At the r2SCAN level, AlCr3Te6 (P-31m, #162) shows a largest atom-resolved magnetic moment of 3.46 Bohr magnetons, a spontaneous magnetization of 0.41 T, a modulus of the electron spin polarization P(EF) of 89 % and a lowest energy among non-FM spin configurations, referenced to FM of 24 meV per magnetic atom.
According to r2SCAN, Mn4Co3 (I4/mmm, #139) has a largest atom-resolved magnetic moment of 3.28 Bohr magnetons, a spontaneous magnetization of 0.00 T, a modulus of the electron spin polarization P(EF) of 0.00 % and a lowest energy among non-FM spin configurations, referenced to FM of -80 meV per magnetic atom.
At the r2SCAN level, Be4CrN4 (P63mc, #186) shows a largest atom-resolved magnetic moment of 0.98 Bohr magnetons, a spontaneous magnetization of 0.00 T and a lowest energy among non-FM spin configurations, referenced to FM of -47 meV per magnetic atom.
Experiment gives MoF3 (rhombohedral VF3 type, R-3c) an ordered moment of 3 μB (for Mo, approximate, neutron diffraction). At the r2SCAN+U level, MoF3 (P6322, #182) shows a largest atom-resolved magnetic moment of 1.75 Bohr magnetons, a spontaneous magnetization of 0.00 T and a lowest energy among non-FM spin configurations, referenced to FM of -16 meV per magnetic atom.
At the r2SCAN+U level, PbVO3 (P4mm) shows a largest atom-resolved magnetic moment of 0.71 Bohr magnetons, a spontaneous magnetization of 0.00 T and a lowest energy among non-FM spin configurations, referenced to FM of -16 meV per magnetic atom.
According to r2SCAN, Zr2TiN (P63/mmc, #194) (remark: the magnetic order is undecided) has a largest atom-resolved magnetic moment of 0.22 Bohr magnetons, a spontaneous magnetization of 0.00 T, a modulus of the electron spin polarization P(EF) of 0.00 % and a lowest energy among non-FM spin configurations, referenced to FM of -1 meV per magnetic atom.
According to r2SCAN, VO(OH) (Pna21, #33) has a largest atom-resolved magnetic moment of 1.54 Bohr magnetons and a modulus of the electron spin polarization P(EF) of 100 %.
At the r2SCAN level, Sc4TcPt11 (I4/mmm, #139) shows a largest atom-resolved magnetic moment of 1.28 Bohr magnetons, a spontaneous magnetization of 0.00 T, a modulus of the electron spin polarization P(EF) of 0.00 % and a lowest energy among non-FM spin configurations, referenced to FM of -15 meV per magnetic atom.
According to r2SCAN+rVV10, NiCoMoS4 (I-42d, #122) (remark: the magnetic order is undecided) has a largest atom-resolved magnetic moment of 0.90 Bohr magnetons, a spontaneous magnetization of 0.05 T, a modulus of the electron spin polarization P(EF) of 22 % and a lowest energy among non-FM spin configurations, referenced to FM of 5 meV per magnetic atom.
According to r2SCAN, Eu3Hf3Sb4 (C2/m) (remark: the magnetic order is undecided) has a largest atom-resolved magnetic moment of 6.87 Bohr magnetons, a spontaneous magnetization of 0.85 T, a modulus of the electron spin polarization P(EF) of 67 % and a lowest energy among non-FM spin configurations, referenced to FM of 1 meV per magnetic atom.
At the r2SCAN level, Cs4KHg3F12 (Im-3m) shows a largest atom-resolved magnetic moment of 0.12 Bohr magnetons, a spontaneous magnetization of 0.03 T and a modulus of the electron spin polarization P(EF) of 99 %.
According to r2SCAN, Ca2UN3 (C2/m) has a largest atom-resolved magnetic moment of 0.93 Bohr magnetons, a spontaneous magnetization of 0.00 T and a lowest energy among non-FM spin configurations, referenced to FM of -18 meV per magnetic atom.
As measured, YFe2 (Fd-3m) has an ordered moment of 1.77 μB (MgCu2 type, for Fe) and a saturation moment per atom of 0.9667 μB (4.2 K, saturation magnetization). At the r2SCAN level, cubic Laves phase YFe2 shows a largest atom-resolved magnetic moment of 2.58 Bohr magnetons, a spontaneous magnetization of 0.86 T, a modulus of the electron spin polarization P(EF) of 75 % and a lowest energy among non-FM spin configurations, referenced to FM of 81 meV per magnetic atom.
According to r2SCAN, BaCo2NbN3 (Cm, #8) has a largest atom-resolved magnetic moment of 2.00 Bohr magnetons, a spontaneous magnetization of 0.18 T, a modulus of the electron spin polarization P(EF) of 57 % and a lowest energy among non-FM spin configurations, referenced to FM of -13 meV per magnetic atom.
At the r2SCAN level, Ti6VMn6Fe2Ga2Si (C2/m) shows a largest atom-resolved magnetic moment of 2.51 Bohr magnetons, a spontaneous magnetization of 0.03 T and a modulus of the electron spin polarization P(EF) of 12 %.
According to r2SCAN, Ni3Ir13 (Amm2, #38) has a largest atom-resolved magnetic moment of 0.83 Bohr magnetons, a spontaneous magnetization of 0.00 T, a modulus of the electron spin polarization P(EF) of 0.00 % and a lowest energy among non-FM spin configurations, referenced to FM of -8 meV per magnetic atom.
According to r2SCAN, orthorhombic CaVO3 (Pnma, #62) has a largest atom-resolved magnetic moment of 0.81 Bohr magnetons, a spontaneous magnetization of 0.22 T and a lowest energy among non-FM spin configurations, referenced to FM of 11 meV per magnetic atom.
According to r2SCAN+U, FeNbO4 (Pbcn, #60) has a largest atom-resolved magnetic moment of 3.96 Bohr magnetons, a spontaneous magnetization of 0.00 T and a lowest energy among non-FM spin configurations, referenced to FM of -84.7 meV per magnetic atom.
At the r2SCAN level, Co4NiPt4 (Cmcm, #63) shows a largest atom-resolved magnetic moment of 2.17 Bohr magnetons, a spontaneous magnetization of 1.03 T, a modulus of the electron spin polarization P(EF) of 61 % and a lowest energy among non-FM spin configurations, referenced to FM of 46 meV per magnetic atom.
At the r2SCAN+U level, K3Cu2O5 (Cmmm, #65) shows a largest atom-resolved magnetic moment of 0.92 Bohr magnetons, a spontaneous magnetization of 0.00 T and a lowest energy among non-FM spin configurations, referenced to FM of -1 meV per magnetic atom.
According to r2SCAN, La5Ni2As (P21/m, #11) (remark: the magnetic order is undecided) has a largest atom-resolved magnetic moment of 0.08 Bohr magnetons, a spontaneous magnetization of 0.00 T and a modulus of the electron spin polarization P(EF) of 1 %.
At the r2SCAN level, FePd2 (I41/amd, #141) shows a largest atom-resolved magnetic moment of 3.42 Bohr magnetons, a spontaneous magnetization of 1.09 T, a modulus of the electron spin polarization P(EF) of 61 % and a lowest energy among non-FM spin configurations, referenced to FM of 45 meV per magnetic atom.
At the r2SCAN level, Co8RhGe8Te7 (P1, #1) shows a largest atom-resolved magnetic moment of 0.98 Bohr magnetons and a spontaneous magnetization of 0.00 T.
At the r2SCAN level, Ti4Mn2Si5 (Ibam, #72) shows a largest atom-resolved magnetic moment of 2.35 Bohr magnetons, a spontaneous magnetization of 0.00 T, a modulus of the electron spin polarization P(EF) of 0.00 % and a lowest energy among non-FM spin configurations, referenced to FM of -24 meV per magnetic atom.
At the r2SCAN level, CrWO4 (C2/m, #12) shows a largest atom-resolved magnetic moment of 2.34 Bohr magnetons, a spontaneous magnetization of 0.00 T and a lowest energy among non-FM spin configurations, referenced to FM of -38 meV per magnetic atom.
In the lab, Ni2SiO4 (Pnma) shows an ordered moment of 2.03 μB (for Ni, 2 K, neutron powder diffraction). According to r2SCAN+U, α-Ni2SiO4 has a largest atom-resolved magnetic moment of 1.72 Bohr magnetons, a spontaneous magnetization of 0.00 T and a lowest energy among non-FM spin configurations, referenced to FM of -4 meV per magnetic atom.
According to r2SCAN+rVV10, LuVBi2 (P4/nmm, #129) (remark: the magnetic order is undecided) has a largest atom-resolved magnetic moment of 2.32 Bohr magnetons, a spontaneous magnetization of 0.00 T, a modulus of the electron spin polarization P(EF) of 0.00 % and a lowest energy among non-FM spin configurations, referenced to FM of -2 meV per magnetic atom.
At the r2SCAN level, CuNpS2 (P21/c, #14) shows a largest atom-resolved magnetic moment of 3.67 Bohr magnetons, a spontaneous magnetization of 0.59 T and a lowest energy among non-FM spin configurations, referenced to FM of 1 meV per magnetic atom.